Computed values

DFT (PBEsol) gives Rb [Im-3m] (at 6 GPa) a heat capacity at constant pressure at 300 K of 25.45 J/(mol K) and an entropy at 298.15 K of 60.29 J/(mol K). In experiments on Rb (Im-3m) at ambient pressure, the standard entropy is 76.8 J/(mol K) (298.15 K, evaluated compilation). In experiments on Rb (bcc, Im-3m) at ambient pressure, the heat capacity is 31.06 J/(mol K) (298 K).

DFT (PBE) gives bcc K (at 2 GPa) a heat capacity at constant pressure at 300 K of 25.56 J/(mol K) and an entropy at 298.15 K of 54.46 J/(mol K). When K (Im-3m) at ambient pressure is measured, the heat capacity is 29.5 J/(mol K). When K (bcc, Im-3m) at ambient pressure is measured, the standard entropy is 64.68 J/(mol K) (298 K).

DFT (PBEsol) predicts that AlScIn2N4 [R-3m] has a heat capacity at constant pressure at 300 K of 161.68 J/(mol K), an entropy at 298.15 K of 152.88 J/(mol K) and a long-wavelength refractive index (mean over directions) of 2.902.

DFT (PBE) gives B1 KI (at 3 GPa) a heat capacity at constant pressure at 300 K of 50.02 J/(mol K) and an entropy at 298.15 K of 96.42 J/(mol K). Experimentally, KI (Fm-3m) at ambient pressure has a heat capacity of 52.9 J/(mol K) (298 K). Experimentally, KI (cubic, Fm-3m) at ambient pressure has a standard entropy of 104 J/(mol K).

PET-OMAD-S (machine-learned potential) gives Sn7Si [P-43m] a heat capacity at constant pressure at 300 K of 191.12 J/(mol K) and an entropy at 298.15 K of 340.96 J/(mol K).

DFT (PBE) predicts that diamond-cubic Ge has a heat capacity at constant pressure at 300 K of 23.39 J/(mol K) and an entropy at 298.15 K of 33.27 J/(mol K). When it is measured, the heat capacity is 23.4 J/(mol K) (diamond, 298 K) and the standard entropy is 7.45 cal/(mol K) (298 K).

DFT (PBEsol) predicts that rock-salt RbCl (at 2 GPa) has a heat capacity at constant pressure at 300 K of 49.96 J/(mol K) and an entropy at 298.15 K of 88.48 J/(mol K). Measurements on RbCl (Fm-3m) at ambient pressure find a heat capacity of 52.4 J/(mol K) (298.15 K, evaluated compilation) and a standard entropy of 96.2 J/(mol K) (298 K).

DFT (PBEsol) gives chalcopyrite LiInTe2 [I-42d] a heat capacity at constant pressure at 300 K of 94.04 J/(mol K) and an entropy at 298.15 K of 165.64 J/(mol K).